Computed values

We ran r2SCAN+rVV10 on CoFeTe4 in P2/m and found that its hull distance is 49 meV/atom, its cohesive energy (E<sub>coh</sub>) is 3.42 eV per atom, its DOS at E<sub>F</sub> is 0.38 per eV per atom, its unrenormalized Sommerfeld coefficient γ<sub>0</sub> is 5.46 mJ/(mol K²), its D<sub>calc</sub> is 7.38 g/cc and its spin-orbit-corrected formation energy per atom is -0.098 eV per atom.

When MgTlP in R-3m, rhombohedral is calculated with r2SCAN+rVV10, the hull distance is 55 meV/atom, the cohesive energy (E<sub>coh</sub>) is 2.99 eV per atom, the DOS at E<sub>F</sub> is 0.06 per eV per atom, the unrenormalized Sommerfeld coefficient γ<sub>0</sub> is 0.42 mJ/(mol K²), the D<sub>calc</sub> is 5.75 g/cc and the spin-orbit-corrected formation energy per atom is -0.387 eV per atom.

When CaScRh in P4/nmm, tetragonal is calculated with r²SCAN, the hull distance is 115 meV/atom, the cohesive energy (E<sub>coh</sub>) is 4.45 eV per atom, the DOS at E<sub>F</sub> is 0.45 per eV per atom, the unrenormalized Sommerfeld coefficient γ<sub>0</sub> is 3.18 mJ/(mol K²) and the D<sub>calc</sub> is 4.40 g/cc.

When Co<sub>2</sub>Cu<sub>5</sub> in C2/m, monoclinic is calculated with PBEsol+DMFT, the linear specific heat coefficient γ is 52.948 mJ/(mol K²).

When Hf<sub>6</sub>PdSb in Pm-3, cubic is calculated with PBEsol+DMFT, the linear specific heat coefficient γ is 15.472 mJ/(mol K²).

We ran PET-OMAD-S (machine-learned potential) on Y<sub>2</sub>ZrAs<sub>3</sub> in I4/mmm, tetragonal and found that its lowest ω<sub>opt</sub>(Γ) (< 0 if imaginary) is 79.52 cm^-1, its average linear thermal expansion coefficient at 300 K is 14.19 10⁻⁶/K, its overall Grueneisen parameter (T = 300 K) is 2.235, its heat capacity at constant pressure (300 K) is 145.92 J/(mol K) and its entropy at 298.15 K is 204.66 J/(mol K).

We ran r²SCAN on V<sub>6</sub>MnNi in Pm-3, cubic and found that its hull distance is 21 meV/atom, its cohesive energy (E<sub>coh</sub>) is 4.61 eV per atom, its DOS at E<sub>F</sub> is 0.88 per eV per atom, its unrenormalized Sommerfeld coefficient γ<sub>0</sub> is 16.56 mJ/(mol K²) and its D<sub>calc</sub> is 6.87 g/cc.

We ran r²SCAN on Cu<sub>2</sub>MgO<sub>4</sub> in I4<sub>1</sub>/amd, tetragonal and found that its isochoric molar heat capacity at 50 K is 17.5 J/(mol K), its isochoric molar heat capacity at 100 K is 48.3 J/(mol K), its isochoric molar heat capacity at 200 K is 97.3 J/(mol K), its isochoric molar heat capacity at 298 K is 127.4 J/(mol K), its isochoric molar heat capacity at 600 K is 159.6 J/(mol K) and its isochoric molar heat capacity at 1000 K is 168.7 J/(mol K).

We ran PET-OMAD-S (machine-learned potential) on WMoRh<sub>2</sub> in P4/mmm, tetragonal and found that its entropy at 298.15 K is 133.68 J/(mol K).

We ran r2SCAN+U on AlCrGeO<sub>6</sub> in P4<sub>2</sub>nm, tetragonal and found that its isochoric molar heat capacity at 50 K is 7.2 J/(mol K), its isochoric molar heat capacity at 100 K is 37.8 J/(mol K), its isochoric molar heat capacity at 200 K is 108.9 J/(mol K), its isochoric molar heat capacity at 298 K is 153.9 J/(mol K), its isochoric molar heat capacity at 600 K is 202.5 J/(mol K) and its isochoric molar heat capacity at 1000 K is 216.0 J/(mol K).

Experiment gives Ni2B (I4/mcm) a standard entropy of 66.3 J/(mol K) (tetragonal, 298 K). We ran r2SCAN, harmonic on Ni<sub>2</sub>B (dinickel boride) in I4/mcm, tetragonal and found that its high-to-low edge ratio of the lowest-lying vibrational band gap at the r2SCAN level (1 if no gap opens) is 1.11, its zero-point energy (r2SCAN) is 56.9 meV/atom and its vib. entropy (298 K, r2SCAN) is 61.5 J/(mol K).

We ran r²SCAN on Cu<sub>3</sub>Si (tricopper silicide) in Pmmm, orthorhombic and found that its hull distance is 93 meV/atom, its cohesive energy (E<sub>coh</sub>) is 4.07 eV per atom, its DOS at E<sub>F</sub> is 0.31 per eV per atom, its unrenormalized Sommerfeld coefficient γ<sub>0</sub> is 2.92 mJ/(mol K²) and its D<sub>calc</sub> is 7.72 g/cc.

When ZrNbFe<sub>2</sub>P<sub>2</sub> in Pmn2<sub>1</sub>, orthorhombic (+3% shear, axes [001] and [010]) is calculated with PBEsol+DMFT, the linear specific heat coefficient γ is 9.930 mJ/(mol K²).

When Ni<sub>3</sub>Sn<sub>2</sub> with 1/12 substitution of Ni atoms by Zn is calculated with r²SCAN, the relative formation volume ΔV<sub>f</sub>/V<sub>elements</sub> is -13.8 %, the formation energy is -0.250 eV/atom and the energy above the convex hull of competing phases is 0.018 eV/atom.

When amorphous In15Se66S19 is calculated with r2SCAN+rVV10 (remark: a learned potential made the glass), the S<sub>vib</sub> at T = 300 K is 5.00 k_B per atom and the phonon zero-point energy is 27.0 meV/atom.

We ran r2SCAN+U on Ba<sub>3</sub>Mn<sub>2</sub>O<sub>6</sub> in I4/mmm, tetragonal and found that its isochoric molar heat capacity at 50 K is 47 J/(mol K), its isochoric molar heat capacity at 100 K is 121 J/(mol K), its isochoric molar heat capacity at 200 K is 208 J/(mol K), its isochoric molar heat capacity at 298 K is 240 J/(mol K), its isochoric molar heat capacity at 600 K is 265 J/(mol K) and its isochoric molar heat capacity at 1000 K is 271 J/(mol K).

When LaCoPdP<sub>2</sub> in P4/nmm, tetragonal is calculated with r²SCAN, the hull distance is 0.0 meV/atom, the cohesive energy (E<sub>coh</sub>) is 4.98 eV per atom, the DOS at E<sub>F</sub> is 0.38 per eV per atom, the unrenormalized Sommerfeld coefficient γ<sub>0</sub> is 4.45 mJ/(mol K²) and the D<sub>calc</sub> is 7.48 g/cc.

When HfZr<sub>2</sub>MoN<sub>4</sub> in P2/m, monoclinic is calculated with PBEsol+DMFT, the linear specific heat coefficient γ is 6.288 mJ/(mol K²).

Experimentally, InP (F-43m) has a linear thermal expansion coefficient of 4.6 10⁻⁶/K (300 K) and a Grüneisen parameter of 0.6 (high-temperature value, thermal expansion). Experimentally, InP (cubic, F-43m) has a linear thermal expansion coefficient of 4.5 10⁻⁶/K and a heat capacity of 45.44 J/(mol K). When wurtzite indium(III) phosphide (InP) in P6<sub>3</sub>mc, hexagonal is calculated with r²SCAN, the lowest ω<sub>opt</sub>(Γ) (< 0 if imaginary) is 54.36 cm^-1, the average linear thermal expansion coefficient at 300 K is 4.592 10⁻⁶/K, the CTE perpendicular to c at 300 K is 4.588 10⁻⁶/K, the c-axis coefficient of thermal expansion (CTE) at 300 K is 4.600 10⁻⁶/K, the overall Grueneisen parameter (T = 300 K) is 0.638 and the heat capacity at constant pressure (300 K) is 45.26 J/(mol K).

We ran PBEsol+DMFT on BaRuO3 in P63mc and found that its linear specific heat coefficient γ is 22.635 mJ/(mol K²).

We ran PBEsol+DMFT on ScNiAl<sub>5</sub> in P4/mmm, tetragonal and found that its linear specific heat coefficient γ is 5.803 mJ/(mol K²).

When amorphous Co61B20Ti19 is calculated with r²SCAN (remark: a learned potential made the glass), the S<sub>vib</sub> at T = 300 K is 2.99 k_B per atom and the phonon zero-point energy is 49.2 meV/atom.

When MnNi<sub>2</sub>PdPt in P2<sub>1</sub>/m, monoclinic is calculated with r²SCAN, the hull distance is 98 meV/atom, the cohesive energy (E<sub>coh</sub>) is 4.69 eV per atom, the DOS at E<sub>F</sub> is 0.73 per eV per atom, the unrenormalized Sommerfeld coefficient γ<sub>0</sub> is 8.60 mJ/(mol K²), the D<sub>calc</sub> is 11.92 g/cc and the spin-orbit-corrected formation energy per atom is -0.221 eV per atom.

When SnBF<sub>4</sub> in P2<sub>1</sub>/c, monoclinic is calculated with r²SCAN, the hull distance is 78 meV/atom, the cohesive energy (E<sub>coh</sub>) is 4.72 eV per atom, the DOS at E<sub>F</sub> is 0.01 per eV per atom, the unrenormalized Sommerfeld coefficient γ<sub>0</sub> is 0.12 mJ/(mol K²), the D<sub>calc</sub> is 4.28 g/cc and the spin-orbit-corrected formation energy per atom is -2.558 eV per atom.